Computed values

BiY₆As₃Se₂ (C2/m)
functional: r2SCAN+rVV10
states at the Fermi level: 0.29 per eV per atom

TiAl3-type Pt₃V, +3% equibiaxial strain in (100)
functional: HSE06
magnetic moment: 0.3 μB per atom
expt.: unstrained Pt3V (I4/mmm): saturation moment per atom = 0.025 μB (4.2 K, high-field magnetization to 150 kOe)

Ru₄CaAs₁₂ (Im-3)
functional: r2SCAN
shear modulus: 73.2 GPa
Young's modulus: 186 GPa
Poisson ratio: 0.27
density: 7.18 g/cm³
hydrostatic bulk modulus: 133 GPa
universal anisotropy index: 0.01

CoMnP₂O₈ (P2₁/m)
functional: r2SCAN+U
energy above hull: 33 meV/atom
density: 3.77 g/cm³

Ni₉MnVNb (R3m)
functional: r2SCAN with spin–orbit coupling
orbital moments (spins along c, V): -0.006 μB
orbital moments (spins along a, V): 0.002 μB

Mn₂ZnCl₆ (C2/c)
functional: HSE06
calculated band gap: 4.9 eV

Sc₅CSe₄ (I4/mmm)
functional: r2SCAN
interband ε2 (0.5 eV): 31
interband ε2 (0.75 eV): 12
interband ε2 (1 eV): 4.0
interband ε2 (1.25 eV): 1.9
interband ε2 (1.5 eV): 2.3
interband ε2 (2 eV): 4.5

Au₃Pt₂Pd₃ (Immm)
functional: r2SCAN
states at Fermi level with spin-orbit coupling: 0.86 per eV per atom

As₂SSe₂ (R-3m)
functional: HSE06+D3
volume: 22 Å³ per atom

In₃ZnPd₄Sr₂ (P-4m2)
functional: r2SCAN
interband ε2 (0.5 eV): 72
interband ε2 (0.75 eV): 37
interband ε2 (1 eV): 38
interband ε2 (1.25 eV): 26
interband ε2 (1.5 eV): 17
interband ε2 (2 eV): 9.8

MnCa₆N₅ (P6₃/mcm)
functional: r2SCAN
percent change of axes for 1 percent of volume (a): 0.33
percent change of axes for 1 percent of volume (c): 0.34

LuSmO₃ (Pnma)
functional: HSE06
remark: 4f levels left out
calculated band gap: 6.2 eV